Calculated properties

Formula	Symmetry	System	expt.	Method	Remark	Result
SrSnO3	R-3	-	SrSnO3 (Pnma): field gradient asymmetry = 0.73 (for Sr, by nuclear magnetic resonance), quadrupole coupling = 31.6 MHz (for Sr, for ⁸⁷Sr, by nuclear magnetic resonance)	DFT-r2SCAN	-	main component Vzz of the EFG tensor at Sr 0.90 ×10²¹ V/m²; (Vxx − Vyy)/Vzz at the Sr site 0.00; Sr quadrupolar coupling constant CQ (absolute value) 6.66 MHz; maximum strontium nuclear quadrupole resonance (NQR) frequency 1.11 MHz; main component Vzz of the EFG tensor at Sn 1.97 ×10²¹ V/m²; (Vxx − Vyy)/Vzz at the Sn site 0.00
YCuBC	P4/nmm	-	-	DFT-r2SCAN	-	width of the hyperbolic frequency range 0.16 eV; mean imaginary dielectric constant ε₂ due to interband transitions at wavelengths of 800 to 2500 nm 15
SrZn₂AlSi	Imm2	-	-	DFT-r2SCAN	-	V/N 19.6 Å³ per atom
Co₃Al₄	R-3m	-	-	DFT-r2SCAN	-	saturation magnetization 0.41 T; spin polarization at the Fermi level -24 %
K2Cu3(SeO3)4	P-1	-	-	DFT-r2SCAN	-	single-crystal elastic constant C11 123 GPa; single-crystal elastic constant C12 18.8 GPa; single-crystal elastic constant C13 17.5 GPa; single-crystal elastic constant C22 35.1 GPa; single-crystal elastic constant C23 6.1 GPa; single-crystal elastic constant C33 55.4 GPa
Mn₃Co₄Ge(101) surface	I4/mmm	half a layer of Ge termination above Co	-	DFT-r2SCAN	-	work function 4.47 eV
FrMnF₃	Pm-3m	-	-	r²SCAN+U	-	energy above the ground-state hull 19 meV atom⁻¹; ρ_calc 6.60 g cm⁻³; ΔHf (incl. SOC) -2.955 eV per atom
Al₂Si₂S₅O	Cm	-	-	DFT-HSE06	-	formation energy from the elements -1.12 eV per atom
MgPd7Sb2	I4/mmm	-	-	DFT-r2SCAN	-	density of states at the Fermi energy including spin-orbit interaction 0.29 per eV per atom
LaYNi₂Ga₂	P-3m1	-	-	DFT-r2SCAN	-	nickel 3d occupation number per atom 8.8; occupied Ni 3d band centre relative to EF -1.79 eV; gallium 4s occupation number per atom 1.2; occupied Ga 4s band centre relative to EF -6.52 eV; gallium 4p occupation number per atom 2.4; occupied Ga 4p band centre relative to EF -2.13 eV
Sc12Co6Zn	Im-3	-	-	DFT-r2SCAN	-	d(log moment)/d(log volume) 4.01; bulk modulus under hydrostatic loading 71.6 GPa
GdMo2SbO9	C2/c	-	-	DFT-r2SCAN	-	conduction-band effective mass 3.10 mₑ
β-Si3N4	P63/m	Si on N's site next to Ti on Si's site	-	PBE0	some electrons of Si_N–Ti_Si(-3) may be the host's own	binding energy Eb (Si_N⁻ + Ti_Si²⁻ -> (Si_N–Ti_Si)³⁻, energy cost of separating the pair) -0.34 eV
Mo2As3P	Cm	-	-	DFT-r2SCAN	-	DOS at the Fermi level 0.26 per eV per atom
NiAlGa	Amm2	-	-	DFT-PBEsol	-	softest optical mode frequency at q = 0 (negative if unstable) 86.74 cm^-1
Nb₄SiC₂Sb	P-6m2	-	-	SevenNet-l3i5 (machine-learned potential)	-	C44 67.76 GPa; νH 0.337; polycrystalline longitudinal sound velocity 5.777 km s⁻¹; vt (polycrystal) 2.863 km s⁻¹; Debye temperature derived from elastic moduli 386.1 K